## Zr3V3C (Fd-3m)
r2SCAN meta-GGA results
maximum phonon frequency: 560 cm⁻¹
DOS-weighted average phonon frequency ω$_{av}$: 211 cm⁻¹
Debye temperature from the first moment of the phonon density of states: 405 K
widest gap in the phonon density of states: 190 cm⁻¹
E$_{ZPE}$: 39.2 meV/atom
specific heat at constant volume at 298 K: 0.359 kJ/(kg K)

## BaGaGe (P6$_{3}$/mmc, No. 194)
r2SCAN meta-GGA results
real part of the relative permittivity at 633 nm: 9.2
imaginary dielectric function ε$_{2}$(633 nm): 15

## Al6N5Sb (R3)
GGA-PBEsol results
remark: doubtful
average high-frequency dielectric constant: 7.107
n$_{avg}$ (long-wavelength limit, mean over directions): 2.666

## Ba$_{2}$HoO$_{6}$Re (Fm$\bar{3}$m, No. 225)
r2SCAN meta-GGA results
DOS(E$_{F}$): 0.41 per eV per atom

## Ba$_{4}$Ga$_{2}$O$_{7}$ (P2$_{1}$/c, No. 14)
HSE06 hybrid DFT results
volume per atom: 18 Å3/atom
observed: volume 17.47 Å³/atom (diffraction)

## MgBeSi2As2P2 (C2)
r2SCAN meta-GGA results
ΔE$_{f}$: -0.4 eV/atom

## Ca$_{2}$Nb$_{2}$O$_{7}$(110) surface (Cmc2$_{1}$, No. 36), O termination above Nb and O, from the bulk band edges
HSE06 hybrid DFT results
E$_{vac}$ − E$_{CBM}$: 2.9 eV

## As$_{2}$CaO$_{8}$Pt (C2/m, No. 12), (001) plane strained biaxially by +1%
r2SCAN meta-GGA results
volume per atom: 13 Å3/atom

## palmierite-type Ba$_{3}$O$_{8}$V$_{2}$, p-type carriers
HSE06 + SOC results
thermopower S with 1e+18 carriers/cm³ at 600 K: 806 uV/K
thermopower S with 1e+19 carriers/cm³ at 600 K: 607 uV/K
thermopower S with 1e+20 carriers/cm³ at 600 K: 410 uV/K
thermopower S with 1e+21 carriers/cm³ at 600 K: 220 uV/K

## RaPbS2 (P21/c)
r2SCAN meta-GGA results
G: 12 GPa
modulus of elasticity: 31 GPa

## CoCl$_{2}$·6H$_{2}$O (C2/m, No. 12)
r²SCAN+U+rVV10 results
ΔE$_{f}$: -1.1 eV/atom
observed: formation enthalpy -2129.2 kJ/mol for CoCl2(H2O)6 (monoclinic, 298 K)

## N$_{6}$Sr (Fddd, No. 70)
r²SCANh results
remark: without LO-TO splitting
highest phonon wavenumber at q = 0 (without LO–TO splitting): 2209 cm⁻¹

## HO$_{8}$P$_{2}$RbZn$_{2}$ (P$\bar{1}$, No. 2), Li incorporated on the Zn sublattice, Wyckoff site 2i, x = 0.31, y = 0.39, z = 0.89
r²SCAN with HSE06 band edges results
remark: further charges may be stable
FWHM at 300 K of the luminescence from electron capture by a centre of charge 0: 0.85 eV

## BeGeP2 (I-42d), at 600 K
r2SCAN meta-GGA results
lattice thermal conductivity κ$_{L}$ in the a direction: 30 W/m·K
b-axis lattice thermal conductivity: 30 W/m·K
lattice part of the thermal conductivity along c: 32 W/m·K

## B$_{6}$CaO$_{12}$Sr$_{2}$ (R$\bar{3}$, No. 148), constrained to the Ba$_{2}$CaB$_{6}$O$_{12}$ lattice
GGA-PBEsol results
effective mass of electrons: 0.55 m_0

## KWBr6 (Cm), (010) surface
RPBE results
remark: relaxed again to an a axis 16% longer than its try's
RPBE adsorption energy of H: 0.70 eV
RPBE adsorption energy of S: 2.07 eV
ΔE_H* − ΔE_S* (RPBE): -1.36 eV